Compound, Functional, Lattice constant a [Å], Lattice constant b [Å], Lattice constant c [Å], measured
B27 FeB, LDA, 5.229, 2.930, 3.919, "a = 5.501, b = 2.948, c = 4.06 Å (powder X-ray diffraction, on the paper's own axes)"